| compound | space group | functional | remark | result | measured |
|---|---|---|---|---|---|
| T2-Al2MgC2 | - | HSE06 hybrid DFT | - | minimum direct CB1–CB2 splitting near the CBM (HSE06, up to 5 eV) 2.06 eV | - |
| HgPt5P | P4/mmm | r2SCAN meta-GGA | - | number of 5d electrons per platinum atom in filled states 9.0; E_F-referenced center of mass of the occupied Pt 5d partial DOS -3.11 eV; number of 5d electrons per mercury atom in filled states 9.9; E_F-referenced center of mass of the occupied Hg 5d partial DOS -7.30 eV; number of 3p electrons per phosphorus atom in filled states 3.4; E_F-referenced center of mass of the occupied P 3p partial DOS -6.24 eV | - |
| cubic nitrogen(IV) oxide | Im-3 | HSE06+D3(BJ) | - | atomic volume 13.2 Å^3/atom | volume 12.94 Å³/atom (100 K, diffraction) |
| Sn3GaPt12 | P4/mmm | r2SCAN meta-GGA | - | electric field gradient V_zz at Ga -0.91 ×10²¹ V/m²; Ga-site field-gradient asymmetry parameter 0.00; magnitude of e²qQ/h at the Ga site 3.75 MHz; highest pure quadrupole resonance frequency of gallium 1.88 MHz | - |
| Ti(SeO3)2 | R3 | r²SCAN+rVV10 | - | hull distance 64 meV/atom; cohesive energy of the solid 4.66 eV per atom; ρ 3.97 g cm⁻³ | - |
| YbRhSn | P-62m | r2SCAN meta-GGA | - | elastic constant C11 143 GPa; elastic constant C12 91.2 GPa; elastic constant C13 85.7 GPa; elastic constant C33 114 GPa; elastic constant C44 50.5 GPa | - |
| P-3m1 MgCl2(0001) on P63mc GaN(10-10) | - | r²SCAN+rVV10 | - | work of separation per unit area 0.290 J m-2; minimum interfacial distance 3.32 Å; interface dipole (ID) -0.255 eV | - |
| cubic hafnium dioxide | - | r2SCAN meta-GGA | - | modulus of rigidity 123 GPa; elastic modulus 321 GPa; Poisson coefficient 0.30; ρ 10.8 g cm⁻³; inverse volume compressibility 271 GPa; A_U 1.9 | density 10.43 g/cm³ (cubic); HfO2 (P21/c): shear modulus 109.2 GPa (powder, sonic resonance at room temperature); HfO2 (PbCl2 type, Pnma): bulk modulus 340 GPa; HfO2 (monoclinic, P21/c): Young's modulus 240 GPa (298 K); HfO2 (phase not stated): Poisson's ratio 0.25 (bulk value) |
| SnAu4P10 | R3m | r²SCAN with spin–orbit coupling | The undoped crystal's own electrons and holes change the coefficient by 10 μV/K or more up to 10²⁰ per cm³ at 300 K, up to 10²⁰ at 600 K and up to 10²¹ at 900 K, and the second set's often at heavier doping and lower temperature too. Those values, of which some even have their sign reversed, hang on the overlap, and on giving electrons and holes the same relaxation time. r2SCAN can close a real gap. HSE06 gives these bands no gap | a-axis Seebeck coefficient α_a (undoped, T = 300 K) 7 uV/K; a-axis Seebeck coefficient α_a (undoped, T = 600 K) 6 uV/K; a-axis Seebeck coefficient α_a (undoped, T = 900 K) -4 uV/K; thermoelectric power of the undoped crystal parallel to the c axis at 300 K -15 uV/K; thermoelectric power of the undoped crystal parallel to the c axis at 600 K -32 uV/K; thermoelectric power of the undoped crystal parallel to the c axis at 900 K -50 uV/K | - |
| SnInCa2 | P4/mmm | r2SCAN meta-GGA | - | mean Bader basin volume V_Bader of Ca 15.4 Å³; mean Bader basin volume V_Bader of In 37.7 Å³; mean Bader basin volume V_Bader of Sn 42.4 Å³ | - |
| Sn2BaS3 | P2_1/m | r²SCAN and r²SCAN+rVV10 | - | low-frequency dielectric constant 20.7 | - |
| C14H17FN2O2S | P21 | r²SCAN+rVV10 | - | Bader partial charge averaged over C sites 0.22 e; Bader partial charge averaged over H sites 0.06 e; Bader partial charge averaged over O sites -1.28 e; Bader partial charge averaged over N sites -1.17 e; Bader partial charge averaged over S sites 1.59 e; Bader partial charge averaged over F sites -0.69 e | - |